Calculated properties

## příbramite (CuSbSe₂)
r2SCAN+rVV10 results
volume: 23.5 Å3/atom

## ordered LaIn₀.₅Ga₁.₅Al₂ (Amm2)
r2SCAN results
volume: 21.3 Å3/atom

## α-Ta
EAM (force field) results
volume: 18.0 Å3/atom
measured: volume = 18.06 Å³/atom (diffraction)

## CsPuRuO₆ (Imma)
r2SCAN+U results
volume: 16.4 Å3/atom

## Mn₂P (I4/mcm)
PBEsol results
volume: 10.6 Å3/atom
measured: Mn2P (P-62m): volume = 12.26 Å³/atom (diffraction)

## CsRh2As2 (I4/mmm)
PET-OMat-S (machine-learned potential) results
volume: 24.5 Å3/atom

## FeTa₂S₆ (C2/m)
rVV10 results
volume: 19.6 Å3/atom

## K4CePa3O12 (Im-3m)
r2SCAN results
volume: 16.6 Å3/atom

## Ta₂Ir₂In (P4/mbm)
r2SCAN results
volume: 17.5 Å3/atom

## Y₂MgO₄ (Fd3̄m)
r2SCAN results
volume: 14.3 Å3/atom

## Mn3CoNi2 (P4/mmm)
r2SCAN results
volume: 12.2 Å3/atom

## SrYO₂Br (I4mm)
MACE-MPA-0 (machine-learned potential) results
volume: 21.9 Å3/atom

## LaNiGe₂ (R3̄m)
PET-OMat-S (machine-learned potential) results
volume: 19.7 Å3/atom

## Cu2FeAlO5 (P1)
r2SCAN+U results
volume: 10.2 Å3/atom

## La₃Cu₄Ge₄ (I4̄3m)
r2SCAN results
volume: 20.2 Å3/atom

## Ta2Pb (I4/mmm)
HSE06 results
volume: 19.6 Å3/atom